Computed values

| crystal | space group | system | functional | remark | result | measured |
|---|---|---|---|---|---|---|
| FeMnAs | P-62m | - | r2SCAN | - | root-mean-square Fermi velocity 2.58 10⁵ m/s; excess of the majority spin's squared plasma frequency over the minority's 0.0 eV² | - |
| CuLaSrO<sub>4</sub> | I4mm | - | r2SCAN | - | largest atomic moment 0.77 μB; magnetisation 0.00 T; lead of parallel spins over the best other order -153 meV per magnetic atom | - |
| zinc-blende ZnS | F-43m | +2% axial strain along [110] at fixed cross-section | MACE-MPA-0 (machine-learned potential) | - | energy relative to the unstrained cell 3.008 meV/atom; uniaxial stress, positive in tension 2.344 GPa | - |
| tetragonal SiS<sub>2</sub> | - | -3% (001) biaxial strain | HSE06@PBE | - | calculated band gap 3.80 eV | - |
| Nb<sub>2</sub>SrBa<sub>3</sub>O<sub>9</sub> | P-3m1 | - | r2SCAN | - | density 5.86 g/cm³; energy above competing phases 8 meV/atom; cohesive energy 6.27 eV/atom | - |
| Be<sub>2</sub>TlF<sub>5</sub> | P321 | - | r²SCAN+rVV10 | - | density 4.81 g/cm³; energy above competing phases 2 meV/atom; cohesive energy 4.96 eV/atom | - |
| Zr2SbSe5I | C2/m | - | r²SCAN+rVV10 | - | density 5.34 g/cm³; energy above competing phases 27 meV/atom; cohesive energy 4.44 eV/atom | - |
| AuNa<sub>2</sub> | I4/mcm | - | r2SCAN | - | volume 24.9 Å³ per atom | volume = 25.31 Å³/atom (diffraction) |
| arsenopyrite FeAsS | - | (010) slab, 5.6 Å thick film | PBEsol | doubtful | mean distance to the nearest neighbour 2.186 Å; distance between the film's outermost nuclei 4.329 Å; shortest distance between two atoms 2.105 Å | - |
| infinite-layer CuCaO<sub>2</sub> | - | under 5 GPa pressure | PBE | - | density of states within about 0.2 eV of the Fermi level 0.172 states/eV per atom; mean Fermi velocity 6.759 10⁵ m/s | - |
| cubic perovskite SrGeO<sub>3</sub> | - | - | r2SCAN | - | electron effective mass 0.19 electron masses | - |
| HgCs | R-3m | - | r2SCAN | - | barrier to sliding 0.09 meV/Å²; barrier to sliding, at the harder gap if there are two 0.09 meV/Å² | - |
| LiCa2Pd3 | R-3m | - | PBEsol | - | phonon-limited resistivity at 300 K 11.2 μΩ cm | - |
| TiSiSe | I4/mmm | - | r²SCAN+rVV10 | - | formation energy -0.86 eV per atom | - |
| MgSrP<sub>2</sub>O<sub>7</sub> | P-1 | - | r²SCAN+rVV10 | - | volume 11.8 Å³ per atom | MgSrP2O7 (P21/c): volume = 12.72 Å³/atom (293 K, diffraction) |
| NbSCl | R3m | - | r²SCAN+rVV10 | - | density 4.58 g/cm³; cohesive energy 5.18 eV/atom | - |
| delafossite ScCuO<sub>2</sub> | R-3m | - | PBEsol | - | lattice constant a 3.201 Å; lattice constant c 16.96 Å; density 4.651 g/cm³; mean distance to the nearest neighbour 1.889 Å; shortest distance between two atoms 1.816 Å | a = 3.22, c = 17.1 Å (3-layer polytype, powder) |
| SbAs<sub>2</sub>Se<sub>3</sub>Cl<sub>3</sub> | P31m | - | r²SCAN+rVV10 | - | density 3.74 g/cm³; energy above competing phases 49 meV/atom; cohesive energy 2.84 eV/atom | - |
| PbSe | - | two-dimensional crystal, two monolayers stacked with a 180° twist, lead above lead | LDA | - | binding energy of the two layers 0.317 J/m² | - |
| MgAu<sub>2</sub>Sc | Fm-3m | - | PET-OMAD-S (machine-learned potential) | - | bulk modulus 101 GPa | - |
| monoclinic Na3ScIn2S6 | C2/m, no. 12 | - | LDA | - | volume 19.9 Å³ per atom | - |
| KICl<sub>2</sub> | R-3m | - | r2SCAN | - | formation energy -1.25 eV per atom | - |
| ZrCO<sub>3</sub>F<sub>2</sub> | Cmm2 | - | HSE06 | - | formation energy -2.70 eV per atom | - |
| Ag2CdGeS4 | Pmn21 | - | r2SCAN | - | density 4.78 g/cm³; energy above competing phases -10 meV/atom; cohesive energy 3.26 eV/atom | density = 4.8334 g/cm³ (orthorhombic, Pmn2_1, X-ray density) |